r2SCAN+rVV10 run on Ibam V6Si5(010) on Fm-3m SrO(100) (remark: this method failed a lab check: work of separation) finished: ideal work of separation (W_sep) = 1.09 J/m^2
DFT-r2SCAN run on Y4Cu3Ga (R-3m, no. 166) finished: stiffness coefficient c11 = 121 GPa, stiffness coefficient c12 = 54.3 GPa, stiffness coefficient c13 = 46.3 GPa, stiffness coefficient c33 = 124 GPa, stiffness coefficient c44 = 33.0 GPa, stiffness coefficient c14 = -6.1 GPa
DFT-HSE06 run on ZnS (P63mc, no. 186) finished: calculated minimum vertical band gap = 3.406 eV [experiment: ZnS (β, F-43m): band gap = 3.6 eV (0 K)]
GW (G0W0 from r2SCAN) run on 2H-WSe2 finished: calculated direct band gap = 1.93 eV, quasiparticle residue at the top of the valence band = 0.76, quasiparticle weight at the conduction band minimum = 0.77, calculated fundamental gap including spin–orbit effects = 1.39 eV, calculated SOC-corrected minimum direct gap = 1.71 eV [experiment: smallest direct gap = 1.69 eV (0 K, reflectance of the A exciton), band gap = 1.3 eV (2H, time-resolved ARPES)]
DFT-r2SCAN run on gamma-Ca2SiO4 (Pnma, no. 62) finished: 1D u_rms(Ca) at 0 K = 0.047 Å, 1D u_rms(Si) at 0 K = 0.042 Å, 1D u_rms(O) at 0 K = 0.056 Å
DFT-r2SCAN run on PaZr4S8 (R-3m, no. 166) finished: Bader volume averaged over Pa sites = 19.4 Å^3, Bader volume averaged over Zr sites = 13.1 Å^3, Bader volume averaged over S sites = 27.2 Å^3
DFT-r2SCAN run on Ni6IrZn5 (Immm), 193Ir Mössbauer spectrum finished: δ(Ir) relative to metallic Ir = 0.49 mm/s
DFT-r2SCAN run on La2Rh3Sn5 (Ibam, no. 72) finished: cell volume per atom = 23 Å3/atom [experiment: volume = 22.12 Å³/atom (diffraction)]